According to PET-OMat-S (machine-learned potential), Zn₂Cu₃Ge (R-3m, #166) has a lowest optical-branch frequency at the BZ center (negative for an imaginary mode) of -41.34 1/cm.
At the DFT (r2SCAN) level, a (001)-oriented surface of BaCaSn (Pnma, #62) (top layer Ba, then Sn) shows a directionally averaged tensile surface stress of 0.3 N/m.
At the DFT (r2SCAN) level, neutral Te(Bi) in In₄BiTe₃ (I4/mmm, #139) (32-atom host supercell) shows a mean outward relaxation of the nearest neighbours around the defect of 0.021 Å and a maximum host-atom displacement of 0.070 Å.
At the hybrid DFT (HSE06) level, SiO2 (I4/mmm) shows a calculated E_g (direct) of 7.52 eV. In the lab, SiO2 (P42/mnm) shows an optical gap of 8.75 eV (single crystal, 290 K, optical absorption threshold).
According to rev-vdW-DF2, CuScTe₂ (Pm, #6) (in the unit cell of CuAlTe₂) has a compression modulus of 36 GPa.
At the DFT-PBEsol level, kappa-phase Hf₉W₄B shows a calculated density of 14.84 g/cc, an energy above the convex hull of competing phases of 25 meV/atom and an electronic density of states at the Fermi level N(E_F) of 0.68 per eV per atom.
According to r2SCAN and r2SCAN+rVV10, KLaSiS4 (P21) has an electronic contribution to the dielectric constant of 4.39, a phonon contribution to the static permittivity of 6.96, an index of refraction of 2.10, a birefringence of 0.250, a reflectance in the transparent region below the gap of 0.125 and an electronic dipole polarizability of 22.5 Å³ per formula unit.
At the MACE-MPA-0 (machine-learned potential) level, Pb₃Sn₂ZnTe₆ (C2/m, #12) shows a compression modulus of 28 GPa.
At the DFT-PBEsol level, AuRhIn₂ (P4/mmm, #123) (in the unit cell of IrRhIn₂) shows an in-plane ρ_0 × λ (⊥ c) of 9.066 10⁻¹⁶ Ω m² and a (ρλ)_c of 11.98 10⁻¹⁶ Ω m².
According to DFT (r2SCAN), Cs₃RbAu₂P₂ (Pm, #6) ((001) biaxial strain, ε = +1.5%) (remark: without LO-TO splitting) has a highest-frequency Γ mode without LO–TO splitting of 291 1/cm.
At the DFT (r2SCAN) level, Pt₁₂Si₅ (I4/m, #87) shows an unscreened intraband plasma energy of 3.26 eV, a localized surface plasmon resonance quality factor −ε_1/ε_2 at 633 nm of 0.01, a solar energy absorption of an opaque layer of 44 %, a VLT (10 nm film) of 23 % and a ⟨ε_2^inter⟩ (800–2500 nm) of 34.
At the DFT (r2SCAN) level, Hf (P6₃/mmc, #194) shows a relative change in cell parameter a (%) for a relative volume change of 1% of 0.33 and an axial strain ε_c (%) at a volume strain of 1% of 0.35.
At the r2SCAN+rVV10 level, Ta₃WSe₈ (Cm, #8) shows a net spin moment of 0.08 Bohr magnetons per atom.
At the DFT (r2SCAN) level, ScAu₅ (F-43m, #216) shows an average volume per atom of 18.8 A^3/atom.
At the DFT (r2SCAN) level, Sr2PdCu3Ge4 (P-4m2) (remark: metallic, and in good metals electrons carry most of the heat) shows a K/μ of 2.27, a speed of sound (longitudinal) of 4.38 km s⁻¹, a transverse acoustic velocity of 2.31 km s⁻¹, a mean sound velocity v_m of 2.58 km s⁻¹, a characteristic Debye temperature Θ of 289 K and a κ_L,min of 0.71 W/m-K.
At the r2SCAN+D3 level, B2 RuGa (Pm-3m) shows a net spin moment of 0.00 Bohr magnetons per atom.
According to HSE06 with spin–orbit coupling, holes in the valence band of WMoO₆ (R3m, #160) has a 900 K Seebeck coefficient when doped to 1e+18 carriers per cubic centimeter of 850 μV K⁻¹, a 900 K Seebeck coefficient when doped to 1e+19 carriers per cubic centimeter of 651 μV K⁻¹, a 900 K Seebeck coefficient when doped to 1e+20 carriers per cubic centimeter of 453 μV K⁻¹ and a 900 K Seebeck coefficient when doped to 1e+21 carriers per cubic centimeter of 254 μV K⁻¹.
At the HSE06 with spin–orbit coupling level, n-type conduction in BaHgS₂ (Pmc2₁, #26) shows a 900 K Seebeck coefficient when doped to 1e+18 carriers per cubic centimeter of -519 μV K⁻¹, a 900 K Seebeck coefficient when doped to 1e+19 carriers per cubic centimeter of -323 μV K⁻¹ and a 900 K Seebeck coefficient when doped to 1e+20 carriers per cubic centimeter of -145 μV K⁻¹.
According to r2SCAN+rVV10, C₁₀H₁₈Al₂N₂O₁₂ (C2, #5) has a minimum H–O interatomic distance of 0.97 Å, a minimum H–C interatomic distance of 1.09 Å, a minimum C–O interatomic distance of 1.24 Å, a minimum N–C interatomic distance of 1.48 Å and a minimum Al–O interatomic distance of 1.84 Å.
At the DD-r2SCANH level, HfTiO₄ (P2/c, #13) (in the unit cell of HfZrO₄) shows a calculated band gap of 4.81 eV. In the lab, HfTiO4 (orthorhombic, Pbcn) shows an optical gap of 3.42 eV (film, annealed, indirect allowed transition, XPS Hf:Ti 0.38:0.62, optical absorption).
According to r2SCAN+DMFT at 600 K with a fixed double counting, paramagnetic, with an assumed rate for phonons, Fe₅Ga₂Si (I4/mmm, #139) has a ρ_DMFT(600 K) of 110 μΩ-cm.
According to DFT (r2SCAN), TbFe₂Si₂ (I4/mmm, #139) (remark: metallic, and in good metals electrons carry most of the heat) has a K/μ of 1.81, a speed of sound (longitudinal) of 5.74 km s⁻¹, a transverse acoustic velocity of 3.24 km s⁻¹, a mean sound velocity v_m of 3.60 km s⁻¹, a characteristic Debye temperature Θ of 428 K and a κ_L,min of 1.1 W/m-K.
At the DFT (r2SCAN) level, TiNbBe₄ (F-43m, #216) shows a modulus of rigidity (G) of 114 GPa and an elastic modulus of 269 GPa.
At the r2SCAN with HSE06 band edges level, P on Si's site in Be2GeSiAs4 (I-4) (in the growth that favours it most) shows a defect formation energy ΔH_D,q (q = +1, E_F = E_V) of 0.32 eV and a defect formation energy ΔH_D,q (q = 0, E_F = E_V) of 1.54 eV.